DFT results

With DFT (r2SCAN), we obtain for LaRhAs (space group I41md) a S<sub>vib</sub>(50 K) of 18.6 J/(mol K), a S<sub>vib</sub>(100 K) of 50.4 J/(mol K), a S<sub>vib</sub>(200 K) of 94.5 J/(mol K), a S<sub>vib</sub>(298 K) of 122.7 J/(mol K), a S<sub>vib</sub>(600 K) of 174.0 J/(mol K) and a S<sub>vib</sub>(1000 K) of 212.1 J/(mol K).

With DFT (r2SCAN), we obtain for TaCuO<sub>3</sub> (space group C2/m, monoclinic) a S<sub>vib</sub>(50 K) of 13.0 J/(mol K), a S<sub>vib</sub>(100 K) of 37.5 J/(mol K), a S<sub>vib</sub>(200 K) of 81.5 J/(mol K), a S<sub>vib</sub>(298 K) of 117.0 J/(mol K), a S<sub>vib</sub>(600 K) of 192.0 J/(mol K) and a S<sub>vib</sub>(1000 K) of 252.5 J/(mol K).

Calculations on sodium thioarsenite (Na3AsS3) (space group P2<sub>1</sub>3, cubic) with DFT (r2SCAN) yield a S<sub>vib</sub>(50 K) of 27.3 J/(mol K), a S<sub>vib</sub>(100 K) of 84.7 J/(mol K), a S<sub>vib</sub>(200 K) of 177.1 J/(mol K), a S<sub>vib</sub>(298 K) of 240.1 J/(mol K), a S<sub>vib</sub>(600 K) of 357.7 J/(mol K) and a S<sub>vib</sub>(1000 K) of 445.9 J/(mol K).

Calculations on CuYCaTeS<sub>2</sub> (space group Cmcm, orthorhombic) with DFT (r2SCAN) yield a S<sub>vib</sub>(50 K) of 23.4 J/(mol K), a S<sub>vib</sub>(100 K) of 72.6 J/(mol K), a S<sub>vib</sub>(200 K) of 153.0 J/(mol K), a S<sub>vib</sub>(298 K) of 207.6 J/(mol K), a S<sub>vib</sub>(600 K) of 309.0 J/(mol K) and a S<sub>vib</sub>(1000 K) of 384.6 J/(mol K).

Calculations on NiMgO<sub>2</sub> (space group R-3m, rhombohedral) with r²SCAN+U yield a S<sub>vib</sub>(50 K) of 1.2 J/(mol K), a S<sub>vib</sub>(100 K) of 8.8 J/(mol K), a S<sub>vib</sub>(200 K) of 36.4 J/(mol K), a S<sub>vib</sub>(298 K) of 63.6 J/(mol K), a S<sub>vib</sub>(600 K) of 124.0 J/(mol K) and a S<sub>vib</sub>(1000 K) of 172.8 J/(mol K).

Calculations on NiZr<sub>2</sub>As<sub>2</sub> (space group P6<sub>3</sub>/mmc, hexagonal) with DFT (r2SCAN) yield a S<sub>vib</sub>(50 K) of 13.5 J/(mol K), a S<sub>vib</sub>(100 K) of 50.0 J/(mol K), a S<sub>vib</sub>(200 K) of 114.0 J/(mol K), a S<sub>vib</sub>(298 K) of 158.5 J/(mol K), a S<sub>vib</sub>(600 K) of 242.5 J/(mol K) and a S<sub>vib</sub>(1000 K) of 305.5 J/(mol K).

Calculations on Ru<sub>2</sub>MgO<sub>6</sub> (space group P4<sub>2</sub>/mnm, tetragonal) with DFT (r2SCAN) yield a S<sub>vib</sub>(50 K) of 4.5 J/(mol K), a S<sub>vib</sub>(100 K) of 23.4 J/(mol K), a S<sub>vib</sub>(200 K) of 81.0 J/(mol K), a S<sub>vib</sub>(298 K) of 138.6 J/(mol K), a S<sub>vib</sub>(600 K) of 270.0 J/(mol K) and a S<sub>vib</sub>(1000 K) of 378.0 J/(mol K).

Calculations on double perovskite BiLaSr<sub>2</sub>O<sub>6</sub> with DFT (r2SCAN) yield a S<sub>vib</sub>(50 K) of 25 J/(mol K), a S<sub>vib</sub>(100 K) of 81 J/(mol K), a S<sub>vib</sub>(200 K) of 183 J/(mol K), a S<sub>vib</sub>(298 K) of 263 J/(mol K), a S<sub>vib</sub>(600 K) of 422 J/(mol K) and a S<sub>vib</sub>(1000 K) of 546 J/(mol K).

Calculations on Ga<sub>2</sub>Ca<sub>3</sub>Si<sub>3</sub>O<sub>12</sub> (space group Ia-3d, cubic) with DFT (r2SCAN) yield a S<sub>vib</sub>(50 K) of 8 J/(mol K), a S<sub>vib</sub>(100 K) of 48 J/(mol K), a S<sub>vib</sub>(200 K) of 172 J/(mol K), a S<sub>vib</sub>(298 K) of 290 J/(mol K), a S<sub>vib</sub>(600 K) of 570 J/(mol K) and a S<sub>vib</sub>(1000 K) of 806 J/(mol K).

Calculations on C<sub>4</sub>H<sub>20</sub>MnN<sub>2</sub>O<sub>10</sub>S<sub>2</sub> (space group P-1, triclinic) with r²SCAN+U+rVV10 yield a S<sub>vib</sub>(50 K) of 39 J/(mol K), a S<sub>vib</sub>(100 K) of 129 J/(mol K), a S<sub>vib</sub>(200 K) of 292 J/(mol K), a S<sub>vib</sub>(298 K) of 433 J/(mol K), a S<sub>vib</sub>(600 K) of 784 J/(mol K) and a S<sub>vib</sub>(1000 K) of 1131 J/(mol K).

With DFT (r2SCAN), we obtain for Ca2B2O5 (space group P21/c) a S<sub>vib</sub>(50 K) of 6.3 J/(mol K), a S<sub>vib</sub>(100 K) of 31.5 J/(mol K), a S<sub>vib</sub>(200 K) of 90.9 J/(mol K), a S<sub>vib</sub>(298 K) of 142.2 J/(mol K), a S<sub>vib</sub>(600 K) of 260.1 J/(mol K) and a S<sub>vib</sub>(1000 K) of 362.7 J/(mol K). Experimentally, it has a standard entropy of 145.1 J/(mol K) (298 K).

Calculations on YCrIrO6 (space group P-31c) with r²SCAN+U yield a S<sub>vib</sub>(50 K) of 9.9 J/(mol K), a S<sub>vib</sub>(100 K) of 38.7 J/(mol K), a S<sub>vib</sub>(200 K) of 105.3 J/(mol K), a S<sub>vib</sub>(298 K) of 165.6 J/(mol K), a S<sub>vib</sub>(600 K) of 299.7 J/(mol K) and a S<sub>vib</sub>(1000 K) of 408.6 J/(mol K).

Calculations on Rb2CaCd2O4 (space group C2/m) with DFT (r2SCAN) yield a S<sub>vib</sub>(50 K) of 34.2 J/(mol K), a S<sub>vib</sub>(100 K) of 97.2 J/(mol K), a S<sub>vib</sub>(200 K) of 200.7 J/(mol K), a S<sub>vib</sub>(298 K) of 276.3 J/(mol K), a S<sub>vib</sub>(600 K) of 423.9 J/(mol K) and a S<sub>vib</sub>(1000 K) of 535.5 J/(mol K).

With DFT (r2SCAN), we obtain for AlReGe (space group I4mm, tetragonal) a S<sub>vib</sub>(50 K) of 3.6 J/(mol K), a S<sub>vib</sub>(100 K) of 19.2 J/(mol K), a S<sub>vib</sub>(200 K) of 52.8 J/(mol K), a S<sub>vib</sub>(298 K) of 78.3 J/(mol K), a S<sub>vib</sub>(600 K) of 127.5 J/(mol K) and a S<sub>vib</sub>(1000 K) of 165.0 J/(mol K).

With r²SCAN+rVV10, we obtain for nevskite (bismuth monoselenide) (BiSe) a S<sub>vib</sub>(50 K) of 19.8 J/(mol K), a S<sub>vib</sub>(100 K) of 44.6 J/(mol K), a S<sub>vib</sub>(200 K) of 76.0 J/(mol K), a S<sub>vib</sub>(298 K) of 95.4 J/(mol K), a S<sub>vib</sub>(600 K) of 129.8 J/(mol K) and a S<sub>vib</sub>(1000 K) of 155.2 J/(mol K). Experimentally, BiSe (P-3m1) has a standard entropy of 106 J/(mol K) (powder, 298 K, EMF of concentration cells).

With r²SCAN+rVV10, we obtain for Sn<sub>2</sub>MnTe<sub>4</sub> (space group C2/m, monoclinic) a S<sub>vib</sub>(50 K) of 66.5 J/(mol K), a S<sub>vib</sub>(100 K) of 153.3 J/(mol K), a S<sub>vib</sub>(200 K) of 263.9 J/(mol K), a S<sub>vib</sub>(298 K) of 331.1 J/(mol K), a S<sub>vib</sub>(600 K) of 452.2 J/(mol K) and a S<sub>vib</sub>(1000 K) of 541.1 J/(mol K).

Calculations on rhombohedral copper scandium oxide (CuScO2) with DFT (r2SCAN) yield a S<sub>vib</sub>(50 K) of 8.4 J/(mol K), a S<sub>vib</sub>(100 K) of 25.2 J/(mol K), a S<sub>vib</sub>(200 K) of 58.4 J/(mol K), a S<sub>vib</sub>(298 K) of 86.8 J/(mol K), a S<sub>vib</sub>(600 K) of 147.6 J/(mol K) and a S<sub>vib</sub>(1000 K) of 196.4 J/(mol K).

With DFT (r2SCAN), we obtain for scandium niobate (ScNbO4) (space group C2/m, monoclinic) a S<sub>vib</sub>(50 K) of 4.8 J/(mol K), a S<sub>vib</sub>(100 K) of 22.2 J/(mol K), a S<sub>vib</sub>(200 K) of 67.2 J/(mol K), a S<sub>vib</sub>(298 K) of 107.4 J/(mol K), a S<sub>vib</sub>(600 K) of 196.2 J/(mol K) and a S<sub>vib</sub>(1000 K) of 268.8 J/(mol K).

With r²SCAN+U, we obtain for MgFeC<sub>2</sub>O<sub>6</sub> (space group P-1, triclinic) a S<sub>vib</sub>(50 K) of 5 J/(mol K), a S<sub>vib</sub>(100 K) of 28 J/(mol K), a S<sub>vib</sub>(200 K) of 89 J/(mol K), a S<sub>vib</sub>(298 K) of 143 J/(mol K), a S<sub>vib</sub>(600 K) of 268 J/(mol K) and a S<sub>vib</sub>(1000 K) of 380 J/(mol K).

With DFT (r2SCAN), we obtain for Cu4SnP10 (space group R3m) a S<sub>vib</sub>(50 K) of 38 J/(mol K), a S<sub>vib</sub>(100 K) of 117 J/(mol K), a S<sub>vib</sub>(200 K) of 266 J/(mol K), a S<sub>vib</sub>(298 K) of 384 J/(mol K), a S<sub>vib</sub>(600 K) of 622 J/(mol K) and a S<sub>vib</sub>(1000 K) of 808 J/(mol K).

With r²SCAN+U, we obtain for potassium lead hexanitronickelate(II) (K2PbNi(NO2)6) (space group Fm-3, cubic) a S<sub>vib</sub>(50 K) of 70 J/(mol K), a S<sub>vib</sub>(100 K) of 200 J/(mol K), a S<sub>vib</sub>(200 K) of 407 J/(mol K), a S<sub>vib</sub>(298 K) of 552 J/(mol K), a S<sub>vib</sub>(600 K) of 854 J/(mol K) and a S<sub>vib</sub>(1000 K) of 1104 J/(mol K).

Calculations on SrMoN3 (space group P1) with DFT (r2SCAN) yield a S<sub>vib</sub>(50 K) of 7.5 J/(mol K), a S<sub>vib</sub>(100 K) of 27.5 J/(mol K), a S<sub>vib</sub>(200 K) of 68.0 J/(mol K), a S<sub>vib</sub>(298 K) of 101.5 J/(mol K), a S<sub>vib</sub>(600 K) of 175.0 J/(mol K) and a S<sub>vib</sub>(1000 K) of 235.0 J/(mol K).

Calculations on NbTaO<sub>2</sub>N<sub>2</sub> (space group C2/m, monoclinic) with DFT (r2SCAN) yield a S<sub>vib</sub>(50 K) of 7.2 J/(mol K), a S<sub>vib</sub>(100 K) of 27.6 J/(mol K), a S<sub>vib</sub>(200 K) of 73.8 J/(mol K), a S<sub>vib</sub>(298 K) of 114.0 J/(mol K), a S<sub>vib</sub>(600 K) of 201.6 J/(mol K) and a S<sub>vib</sub>(1000 K) of 274.2 J/(mol K).

With DFT (r2SCAN), we obtain for SnCr<sub>4</sub>S<sub>8</sub> (space group F-43m, cubic) a S<sub>vib</sub>(50 K) of 21 J/(mol K), a S<sub>vib</sub>(100 K) of 82 J/(mol K), a S<sub>vib</sub>(200 K) of 218 J/(mol K), a S<sub>vib</sub>(298 K) of 325 J/(mol K), a S<sub>vib</sub>(600 K) of 537 J/(mol K) and a S<sub>vib</sub>(1000 K) of 699 J/(mol K).